Simulation summary

D022 TiAl3 (I4/mmm)
functional: PET-OMAD-S (machine-learned potential)
remark: without LO-TO splitting
highest zone-center phonon: 334 cm-1

GeSi₃ (No. 156)
functional: PET-OMAD-S (machine-learned potential)
remark: without LO-TO splitting
highest zone-center phonon: 487 cm-1
experiment: Si0.75Ge0.25 (diamond-type random alloy, Fd-3m): highest zone-centre phonon 502 cm⁻¹ (film, 300 K, Raman scattering)

CaCl₂ (No. 225)
functional: GGA-PBEsol
remark: without LO-TO splitting
highest zone-center phonon: 194 cm-1

KLiTe (P4/nmm)
functional: PET-OMAD-S (machine-learned potential)
remark: without LO-TO splitting
highest zone-center phonon: 328 cm-1

Ti₂Cd (No. 139)
functional: PET-OMAD-S (machine-learned potential)
remark: without LO-TO splitting
highest zone-center phonon: 286 cm-1

Rb₂CdCl₂F₂ (No. 139)
functional: r2SCAN+rVV10
remark: without LO-TO splitting
highest zone-center phonon: 337 cm-1

Sn3SeI2Br2 (P-3m1)
functional: r2SCAN+rVV10
remark: without LO-TO splitting
highest zone-center phonon: 163 cm-1

CaAl2Si2-type BaCd2As2 (P-3m1)
functional: PET-OMAD-S (machine-learned potential)
remark: without LO-TO splitting
highest zone-center phonon: 161 cm-1

ScAl₃N₄ (No. 156)
functional: GGA-PBEsol
remark: without LO-TO splitting
highest zone-center phonon: 795 cm-1

half-Heusler NbRuSb (F-43m)
functional: GGA-PBEsol
remark: without LO-TO splitting
highest zone-center phonon: 233 cm-1

LiOCN (R3m)
functional: r²SCAN
remark: without LO-TO splitting
highest zone-center phonon: 2288 cm-1

BAlN₂ (No. 26)
functional: GGA-PBEsol
remark: without LO-TO splitting
highest zone-center phonon: 1008 cm-1

HfNbN₂ (No. 187)
functional: r²SCAN
remark: without LO-TO splitting
highest zone-center phonon: 641 cm-1

rock-salt PbSe (Fm-3m), +0.75% biaxial strain in the (001) plane
functional: GGA-PBEsol
remark: without LO-TO splitting
highest zone-center phonon: 52 cm-1
experiment: unstrained PbSe (Fm-3m): zone-centre TO phonon 44 cm⁻¹ (300 K)

PbGe₂Br₃Cl₃ (No. 1)
functional: r2SCAN+rVV10
remark: without LO-TO splitting
highest zone-center phonon: 279 cm-1

Ta₂Ir₃Pt₃B₂ (No. 99)
functional: MACE-MPA-0 (machine-learned potential)
remark: without LO-TO splitting
highest zone-center phonon: 697 cm-1

IrRhCu6 (P-6m2)
functional: GGA-PBEsol
remark: without LO-TO splitting
highest zone-center phonon: 264 cm-1

MoP (No. 109)
functional: GGA-PBEsol
remark: without LO-TO splitting
highest zone-center phonon: 438 cm-1
experiment: MoP (P-6m2): highest zone-centre phonon 409 cm⁻¹ (single crystal, Raman at room temperature)

K₄ZnAs₂ (No. 166)
functional: PET-MAD-S 1.6 (machine-learned potential)
remark: without LO-TO splitting
highest zone-center phonon: 334 cm-1

HfVWC2 (R3m)
functional: r²SCAN
remark: without LO-TO splitting
highest zone-center phonon: 675 cm-1

fluorite-type ScH₂
functional: PET-OMAD-S (machine-learned potential)
remark: without LO-TO splitting
highest zone-center phonon: 1194 cm-1

Mo2RhPt (P4mm)
functional: PET-MAD-S 1.6 (machine-learned potential)
remark: without LO-TO splitting
highest zone-center phonon: 256 cm-1

rock-salt TaC, at 12 GPa
functional: GGA-PBEsol
remark: without LO-TO splitting
highest zone-center phonon: 598 cm-1

delafossite CuInO2 (R-3m)
functional: GGA-PBEsol
remark: without LO-TO splitting
highest zone-center phonon: 660 cm-1
experiment: highest zone-centre phonon 678 cm⁻¹ (3-layer polytype, powder, Raman)

ZrOs₂ (No. 194)
functional: PET-OMAD-S (machine-learned potential)
remark: without LO-TO splitting
highest zone-center phonon: 241 cm-1

PbAg₂S₂ (No. 164)
functional: vdW-DF-C09
remark: without LO-TO splitting
highest zone-center phonon: 259 cm-1

CaZn₂P₂ (No. 164), -3% uniaxial strain along [0001]
functional: GGA-PBEsol
remark: without LO-TO splitting
highest zone-center phonon: 308 cm-1

LaZn (Pm-3m), at 6 GPa
functional: GGA-PBEsol
remark: without LO-TO splitting
highest zone-center phonon: 145 cm-1

MgZr₂N₂I₄ (No. 12)
functional: r2SCAN+rVV10
remark: without LO-TO splitting
highest zone-center phonon: 624 cm-1

B2 RuGa (Pm-3m), +2% biaxial strain in the (110) plane
functional: GGA-PBEsol
remark: without LO-TO splitting
highest zone-center phonon: 230 cm-1

fluorite-type LaH₂ (No. 225), +1% biaxial strain in the (001) plane, other dimensions held
functional: GGA-PBEsol
remark: without LO-TO splitting
highest zone-center phonon: 942 cm-1

NbTaVC₂ (No. 160)
functional: PET-OMAD-S (machine-learned potential)
remark: without LO-TO splitting
highest zone-center phonon: 681 cm-1